formula  symmetry  theory  result  measured
germanium selenide  Pmmn  DFT-HSE06  computed E_g^dir 0.46 eV; computed E_g (with SOC) 0.42 eV; computed SOC-corrected minimum direct gap 0.45 eV  GeSe (Pnma): smallest direct gap 1.15 eV (single crystal, room-temperature absorption), band gap 1.2 eV (optical)
Ba7Fe6S14  C2/c  r2SCAN+rVV10  computed E_g^dir 1.15 eV  -
Ag3ScTe6Y2  C2/m  DFT-HSE06  computed E_g^dir 1.65 eV; computed E_g (with SOC) 0.93 eV; computed SOC-corrected minimum direct gap 1.41 eV  -
PbS3  P21/m  DFT-HSE06  computed E_g^dir 0.69 eV; computed E_g (with SOC) 0.60 eV  -
iridium monoboride  F-43m  DFT-HSE06  computed E_g^dir 0.44 eV  -
C12H12F6N2O4Si  P21/c  r2SCAN+rVV10  computed E_g^dir 3.57 eV  -
InNa3S6Sc2  C2/m  DFT-HSE06  computed E_g^dir 3.07 eV; computed E_g (with SOC) 2.72 eV  -
As2Na3Ra  Immm  DFT-HSE06  computed E_g^dir 1.35 eV; computed E_g (with SOC) 1.25 eV; computed SOC-corrected minimum direct gap 1.25 eV  -
PbLa2Br8  C2/m  r2SCAN+rVV10  computed E_g^dir 3.19 eV; computed E_g (with SOC) 2.81 eV  -
C19H20O4  P1  DFT-HSE06  computed E_g^dir 5.01 eV; computed E_g (with SOC) 4.98 eV  -
Zn2P2S6  C2/m  r2SCAN+rVV10  computed E_g^dir 2.82 eV  -
Ba2CrSnO6  I4/mmm  DFT-HSE06  computed E_g^dir 2.19 eV; computed E_g (with SOC) 2.15 eV  -
BiGeTe3  R-3  DFT-HSE06  computed E_g^dir 0.83 eV  -
C16H23N3O6  P1  DFT-HSE06  computed E_g^dir 3.61 eV; computed E_g (with SOC) 3.61 eV  -
Cl8Co2KTl3  P-3m1  r2SCAN+U+rVV10  computed E_g^dir 3.59 eV; computed E_g (with SOC) 3.45 eV  -
anti-bixbyite beryllium nitride  -  DFT-HSE06  computed E_g^dir 4.57 eV  Be3N2 (Ia-3): band gap 3.8 eV (film, ellipsometry)